The first ionisation energy is 597 kJ/mol for thulium, 865 kJ/mol for iridium, 1012 kJ/mol for phosphorus, 653 kJ/mol for chromium, 787 kJ/mol for silicon and 589 kJ/mol for thallium.